Computed values

| Compound | Symmetry | Theory | Remark | Result | experiment |
|---|---|---|---|---|---|
| Ag2S (silver sulfide) | Pn-3m | DFT-r2SCAN | doubtful | volume 26.0 Å3/atom | Ag2S (P21/c): volume = 18.95 Å³/atom (diffraction) |
| PbPtSeTe | R3m | DFT (LDA) | - | lowest zone-centre optic mode frequency (negative when imaginary) 33.38 cm-1 | - |